{"formula": "Ga1 La1 O1 Te2", "sg": "Pca21", "xc": "DFT (r2SCAN)", "cell volume per atom [Å³/atom]": 25.6}
{"formula": "Ca1 F6 La1 Na1", "sg": "P3", "xc": "DFT (r2SCAN)", "cell volume per atom [Å³/atom]": 13.3}
{"formula": "Sr2TaN3", "sg": "Cmcm", "xc": "DFT (r2SCAN)", "cell volume per atom [Å³/atom]": 16.1, "experiment": "Sr2TaN3 (C2/c): volume 17.68 Å³/atom (diffraction)"}
{"formula": "Ga1 O3 V1", "sg": "R-3", "xc": "DFT (PBEsol)", "cell volume per atom [Å³/atom]": 9.8}
{"formula": "Li1 Se2 Tl1 Zn1", "sg": "C2/m", "xc": "MACE-MPA-0 (machine-learned potential)", "cell volume per atom [Å³/atom]": 25.3}
{"formula": "Mn3O4F2", "sg": "P-1", "xc": "r2SCAN+U", "cell volume per atom [Å³/atom]": 10.2}
{"formula": "Mn1 Si1 Y2", "sg": "Amm2", "xc": "DFT (r2SCAN)", "cell volume per atom [Å³/atom]": 23.5}
{"formula": "C18H12Fe2O7S", "sg": "P-1", "xc": "r2SCAN+rVV10", "cell volume per atom [Å³/atom]": 10.7}
{"formula": "SrPd3Au2", "sg": "P6/mmm", "xc": "DFT (PBEsol)", "cell volume per atom [Å³/atom]": 19.1}
{"formula": "Pt4Sn12Bi", "sg": "Im-3", "xc": "DFT (r2SCAN)", "cell volume per atom [Å³/atom]": 25.4}
{"formula": "ordered Ta0.5Nb0.5Te2", "sg": "R3m", "xc": "DFT (LDA)", "cell volume per atom [Å³/atom]": 24.9}
{"formula": "Al1 Hf1 N3 Nb1", "sg": "P-3m1", "case": "ordering with P-3m1 symmetry, 33% of pairs unlike", "xc": "DFT (PBEsol)", "cell volume per atom [Å³/atom]": 10.2}
{"formula": "C1 Ru1 Y2 Zn1", "sg": "P4/mmm", "case": "biaxially strained by -2% in the (100) plane", "xc": "DFT (PBEsol)", "cell volume per atom [Å³/atom]": 17.8}
{"formula": "Zn2SnSiP4", "sg": "I-4", "xc": "DFT (r2SCAN)", "cell volume per atom [Å³/atom]": 20.7}
{"formula": "Li2Pt3S4", "sg": "P21/c", "xc": "DFT (r2SCAN)", "cell volume per atom [Å³/atom]": 16.3}
{"formula": "Cu1 Ga2 Ru1", "sg": "P4/mmm", "xc": "DFT (r2SCAN)", "cell volume per atom [Å³/atom]": 13.4}